Calculated properties

Compound; Space group; Case; Method; Calculated band gap [eV]; expt.
triclinic Fe₁₀O₁₁; #2; -; HSE06; 1.39; -
SrGeN2; I-42d; -; PBEsol; 2.64; -
BaAg2S2; P-3m1; -; HSE06; 1.96; -
orthorhombic LaNbN₂; #62; -; HSE06; 0.00; -
hexagonal Mo₃InO₉; #183; -; PBEsol; 0.00; -
tetragonal Ti₅Pd; #123; -; PBEsol+DMFT; 0.00; -
cubic Gd₃Sb₅O₁₂; #217; -; HSE06; 4.24; -
tetragonal TaMoC; #129; no spin; r²SCAN; 0.00; -
tetragonal ZrPd₂; #139; -; r²SCAN; 0.00; -
orthorhombic Mg₂AuGa₃; #25; -; HSE12+SOC; 0.00; -
Co2Ni3Pt3Al4; Pm; at 15 GPa; PBEsol+DMFT; 0.00; -
rhombohedral La₃Mn₂Sb₃O₁₄; #166; -; HSE06; 2.57; -
monoclinic LuBiO₃; #15; -; GW (G0W0 from r2SCAN); 4.60; -
hexagonal lithium peroxide; #189; at 9 GPa; HSE06; 4.09; LiO (P63/mmc) at ambient pressure: optical gap 3.0 eV (powder, 295 K, UV/Vis diffuse reflectance)
cubic CsAg; #225; -; DD-RSH-CAM with spin-orbit coupling; 1.61; -
hexagonal TiRhPd; #194; -; r²SCAN; 0.00; -